* RbFeO2 [I-42d]: DFT (r2SCAN) volume 16.8 Å³/atom [measured: RbFeO2 (Pbca): volume = 16.86 Å³/atom (298 K, diffraction)]
* AcF3 [Pmmn]: DFT (r2SCAN) volume 13.7 Å³/atom
* Na₂Gd₇C₄F₇ [No. 166]: DFT-PBE volume 16.4 Å³/atom
* V5Co2Ir [P-4m2]: DFT (r2SCAN) volume 12.5 Å³/atom
* RbPbSb [Imm2]: r²SCAN+rVV10 volume 37.5 Å³/atom
* Na₃CrO₃F₃ [No. 1]: r²SCAN+rVV10 volume 12.1 Å³/atom
* Sc₂AlN₃ [No. 164], biaxially strained by +1% in the (10-10) plane: DFT-PBEsol volume 10.4 Å³/atom
* O3-NaRhO₂, biaxially strained by +2% in the (11-20) plane: PET-OMat-S (machine-learned potential) volume 11.4 Å³/atom [measured: unstrained NaRhO2 (R-3m): volume = 10.75 Å³/atom (diffraction)]
* PbB2O3F2 [P63cm]: r²SCAN+rVV10 volume 10.2 Å³/atom
* B2 CoGa [Pm-3m]: DFT (r2SCAN) volume 11.5 Å³/atom [measured: volume = 11.92 Å³/atom (diffraction)]
* HoCoPd6 [Fm-3m]: DFT (r2SCAN) volume 15.6 Å³/atom
* Li₅Mn₄O₁₀ [No. 5]: r²SCAN+U volume 8.8 Å³/atom
* Cs₂BrCl [No. 166]: r²SCAN+rVV10 volume 44.2 Å³/atom
* Li₂AuSn [No. 216]: DFT-PBE volume 17.5 Å³/atom [measured: volume = 16.68 Å³/atom (diffraction)]
* ThScPd [No. 62]: DFT (r2SCAN) volume 24.1 Å³/atom
* Lu2HfRe5Al [P-3m1]: DFT (r2SCAN) volume 17.5 Å³/atom
* BiFeIrO6 [P312]: r²SCAN+U volume 12.6 Å³/atom
* SrCrMoO₇ [No. 12]: DFT (r2SCAN) volume 16.9 Å³/atom
* 4H-ZnS [P63mc]: Stillinger-Weber (force field) volume 19.7 Å³/atom [measured: volume = 19.81 Å³/atom (4-layer polytype, diffraction)]
* In₂NAs [No. 160]: DFT-PBEsol volume 21.2 Å³/atom
* FeHf₂Ta₃O₁₃ [No. 8]: DFT-PBE volume 14.1 Å³/atom
* LiAsCl6 [R-3]: PET-MAD-S 1.6+D3(BJ) (machine-learned potential) volume 21.7 Å³/atom
* TaAl [No. 187]: optB86b-vdW volume 17.1 Å³/atom
* SrCu₂S₂ [No. 139]: DFT (r2SCAN) volume 17.8 Å³/atom